- Li2Ag2MgCl6 (C2/m): r²SCAN V/N 20.6 Å³/atom
- Sc2Fe2Si2C (C2/m): r²SCAN ΔHf -0.59 eV/atom
- Ca5P8 (C2/m), at 600 K: r²SCAN median mean free path Λ of thermal energy carriers 14 nm, median group speed of heat-conducting phonon modes 3.3 km s⁻¹, median heat-carrier lifetime 3.4 ps
- SbTeCl (P3m1), freestanding sheet, 2 layers: TASK (remark: doubtful) surface electron affinity (EA) 6.03 eV
- Sc3CF3 (R-3): r²SCAN+rVV10 small-sphere absorption in water over the 400–700 nm range 18 μm²/μm³, small-sphere absorption in water over the 700–1350 nm range 10 μm²/μm³
- YMnNi2Ge2 (P-3m1): r²SCAN max. atomic moment 3.68 Bohr magnetons, μ0M 0.00 T, absolute spin polarisation at the Fermi level 0.00 %, ferromagnetic stabilization energy relative to the lowest competing magnetic order -7 meV per magnetic atom
- In2Se (C2/m): HSE06 calculated Eg 0.00 eV
- FeAl (Cmmm): r²SCAN maximum sphere-projected spin moment 2.57 Bohr magnetons; vs experiment: FeAl (Pm-3m): ordered moment = 0 μB (for Fe)
- VNbCSn (P-6m2), neutral Nb vacancy, 32-atom cell, from the pure elements: rev-vdW-DF2 (remark: doubtful: it includes the strain energy of another functional's geometry) ΔEf 2.87 eV
- Cs4Ge(P2Se6)2 (Pca2_1), on the r2SCAN+rVV10 structure: G0W0 and the Bethe-Salpeter equation, for the lowest exciton, which may be dark or indirect calculated Eg,opt 2.24 eV; vs experiment: Cs4Ge(P2Se6)2 (orthorhombic): band gap = 2.0 eV
- BaPtGa (P213): r²SCAN intensity reflection coefficient at 450 nm 40 %, intensity reflection coefficient at 550 nm 47 %, intensity reflection coefficient at 633 nm 38 %, intensity reflection coefficient at 650 nm 37 %
- TiRhCuSn (F-43m), point defect Zr_Ti, 1 in 8: GGA-PBEsol energy of substitution -0.27 eV
- SnS2O6F2 (P2_1/c), (001) facet, O termination above O, S, F, O, F and Sn: r²SCAN+rVV10 surface formation energy 0.39 J m-2
- BaMg2P2 (P-3m1): r²SCAN's bands fitted to HSE06's (with spin-orbit coupling) electronic band gap used (HSE06 hybrid functional, spin-orbit effects included) 1.77 eV
- chalcopyrite TlCuSe2: PBE+D3 ΔHf -0.17 eV/atom; vs experiment: formation enthalpy = -98 kJ/mol, or -0.254 eV per atom (at 298 K, by electromotive force measurements)
- HfPdGa (P-62m): r²SCAN CIELAB lightness L* 79, a* -3, CIELAB b* 3, C*ab 4
- TiTaAl2 (P2/m): SG4 ΔHf -0.13 eV/atom
- Ta2NbWRu2 (Cmmm), at 5 GPa: MACE-MPA-0 (machine-learned potential) (remark: without LO-TO splitting) maximum zone-center phonon frequency (no LO-TO splitting) 216 1/cm
- Sr3Nb2O7 (I4/mmm): HSE06 density of states N(E) averaged over approximately EF ± 0.4 eV 0.193 states/eV per atom
- K3Ag3As2 (R-3m), point defect Mn_Ag, in the growth that favours it most: r²SCAN+rVV10 with HSE06 band edges formation energy in the -1 charge state with the Fermi level at the valence band maximum 3.18 eV
- CdZn4Te4S (Imm2), neutral Te vacancy, site 4d at 0 0.1 0.3, Te-rich: r²SCAN+rVV10 formation energy without structural relaxation 4.27 eV, change in total magnetization 0.0 Bohr magnetons
- Pd2AgAu (P2/m): LDA minimum optical phonon frequency ω_min at the Γ point (imaginary modes negative) 82.26 1/cm
- Sr3STe2 (P-3m1): GLLB-SC hole effective mass mh* harmonically averaged over directions 0.502 m₀
- C5H3Ag2N3O5 (P2_1/c): r²SCAN+rVV10 mean Bader basin volume V_Bader of Ag 18.9 Å^3, mean Bader basin volume V_Bader of C 7.7 Å^3, mean Bader basin volume V_Bader of O 13.6 Å^3, mean Bader basin volume V_Bader of N 10.6 Å^3, mean Bader basin volume V_Bader of H 5.0 Å^3
- Ba5TeS4 (C2/m): r²SCAN with spin–orbit coupling intrinsic carrier density at 900 K 7.3e+14 per cm³
- MgZn3O4 (Cm), interstitial Zn: r²SCAN with HSE06 band edges (remark: further charges may be stable) double donor level (2+/1+) above Ev 2.85 eV, double donor level (2+/1+) below Ec 0.22 eV, donor level (1+/0) above Ev 3.02 eV, donor level (1+/0) below Ec 0.05 eV
- Zr2Ti3Ir (P6_3/mmc): r²SCAN zz component of the Zr electric-field-gradient tensor in its principal axis system 6.58 ×10²¹ V/m², EFG asymmetry parameter η at the Zr site 0.00, Zr quadrupolar coupling constant CQ (absolute value) 28.0 MHz, highest ν_NQR(Zr) 8.41 MHz, zz component of the Ti electric-field-gradient tensor in its principal axis system -1.48 ×10²¹ V/m², EFG asymmetry parameter η at the Ti site 0.27
- wurtzite AlN (P63mc): RPBE (remark: without LO-TO splitting) maximum zone-center phonon frequency (no LO-TO splitting) 695 1/cm; vs experiment: AlN (F-43m): highest zone-centre phonon = 646 cm⁻¹ (film, infrared spectroscopic ellipsometry)
- Ga2Se2S (Cc), holes: HSE06 with spin–orbit coupling maximum PF/τ at 300 K with a Seebeck coefficient of at least 100 μV/K in magnitude 5.6 ×10¹⁰ W/(m K² s)
- SbNi2GaO6 (R3): SCAN+rVV10 calculated lowest direct band-gap energy E_dir 1.588 eV
- In4Sn5 (C2/m): r²SCAN electron occupation of the 5p subshell per tin atom 2.4, centre of gravity of the occupied Sn 5p states with respect to the Fermi energy -2.98 eV
- TlSmP2Se6 (P2_1): r²SCAN and r²SCAN+rVV10 static εr 12.4